DFT results

r2SCAN run on WRuPd (space group Cmcm, #63) finished: energy above hull = 64 meV/atom, cohesive energy = 6.12 eV/atom, states at Fermi level = 0.74 per eV per atom, unenhanced Sommerfeld coefficient = 5.22 mJ/(mol K²), density = 14.78 g/cm³, formation energy with spin-orbit coupling = 0.009 eV/atom
r2SCAN run on AuAl with palladium occupying 1 out of 12 gold sites and gallium occupying 1 out of 12 aluminum sites finished: volume change on forming from the elements = 2.11 %, heat of formation = -0.428 eV/atom, energy above competing phases = 0.0049 eV/atom
r2SCAN run on U₄Al₇Si₅ (space group I4/mmm, #139) finished: energy above hull = 3 meV/atom, cohesive energy = 4.71 eV/atom, states at Fermi level = 0.61 per eV per atom, unenhanced Sommerfeld coefficient = 23.2 mJ/(mol K²), density = 7.27 g/cm³, formation energy with spin-orbit coupling = -0.332 eV/atom
PBEsol run on pyrite-type magnesium fluoride (MgF2) finished: lowest optical phonon at the zone centre (negative if imaginary) = 118.2 cm⁻¹, mean linear thermal expansion coefficient at 300 K = 12.77 10⁻⁶/K, mean Grüneisen parameter at 300 K = 1.272, heat capacity at constant pressure at 300 K = 62.13 J/(mol K), entropy at 298.15 K = 57.09 J/(mol K) [experiment: MgF2 (P42/mnm): linear thermal expansion coefficient = 10.7 10⁻⁶/K (ceramic, 293 to 573 K), Grüneisen parameter = 1.21 (298 K); MgF2 (rutile, P42/mnm): standard entropy = 57.2 J/(mol K) (298 K); MgF2 (tetragonal, P42/mnm): heat capacity = 63.77 J/(mol K) (single crystal)]
r2SCAN run on Ti₆MoAl₃ (space group P2₁/m, #11) finished: energy above hull = 45 meV/atom, cohesive energy = 4.77 eV/atom, states at Fermi level = 0.64 per eV per atom, unenhanced Sommerfeld coefficient = 15.1 mJ/(mol K²), density = 4.71 g/cm³
r2SCAN run on La₆YMg₂ (space group Fmmm, #69) finished: energy above hull = 59 meV/atom, cohesive energy = 3.47 eV/atom, states at Fermi level = 1.26 per eV per atom, unenhanced Sommerfeld coefficient = 26.82 mJ/(mol K²), density = 5.14 g/cm³
PBEsol+DMFT run on Na₂AlNiO₄ (space group P2/m, #10), at 2 gigapascals (remark: not the ground state) finished: electronic heat capacity coefficient γ = 43.440 mJ/(mol K²)
r2SCAN run on Zr₃Co₈Ga (space group P3m1, #156) finished: energy above hull = 74 meV/atom, cohesive energy = 5.02 eV/atom, states at Fermi level = 0.75 per eV per atom, unenhanced Sommerfeld coefficient = 21.4 mJ/(mol K²), density = 8.33 g/cm³
r2SCAN+rVV10 run on VW₄Se₁₀ (space group R3m, #160) finished: energy above hull = 3 meV/atom, cohesive energy = 5.03 eV/atom, states at Fermi level = 0.05 per eV per atom, unenhanced Sommerfeld coefficient = 1.8 mJ/(mol K²), density = 8.45 g/cm³, formation energy with spin-orbit coupling = -0.640 eV/atom
PBEsol+DMFT run on NbGeO₄ (space group Cmmm, #65), biaxial ε∥ = -2%, (001) plane finished: electronic heat capacity coefficient γ = 5.748 mJ/(mol K²)
r2SCAN+U run on Sr₂NiFeO₆ (space group Fm3̄m, #225) finished: energy above hull = 61 meV/atom, states at Fermi level = 0.35 per eV per atom, unenhanced Sommerfeld coefficient = 8.3 mJ/(mol K²), density = 5.72 g/cm³
r2SCAN run on V₄FeRh₄ (space group I4/mmm, #139) finished: energy above hull = 114 meV/atom, cohesive energy = 5.30 eV/atom, states at Fermi level = 0.81 per eV per atom, unenhanced Sommerfeld coefficient = 17.10 mJ/(mol K²), density = 9.26 g/cm³
PBEsol+DMFT run on BaRh₂Ge₂ (space group I4/mmm, #139) finished: electronic heat capacity coefficient γ = 2.925 mJ/(mol K²)
PBEsol+DMFT run on CoNi3 (space group I4/mmm) finished: electronic heat capacity coefficient γ = 109.92 mJ/(mol K²)
r2SCAN run on Y₄CAsS₂ (space group I4/mmm, #139) finished: energy above hull = 109 meV/atom, cohesive energy = 5.83 eV/atom, states at Fermi level = 0.20 per eV per atom, unenhanced Sommerfeld coefficient = 3.84 mJ/(mol K²), density = 5.00 g/cm³
r2SCAN run on Nb₄CrSi₃ (space group I4/mcm, #140) finished: energy above hull = 0.0 meV/atom, cohesive energy = 6.04 eV/atom, states at Fermi level = 0.40 per eV per atom, unenhanced Sommerfeld coefficient = 7.60 mJ/(mol K²), density = 6.89 g/cm³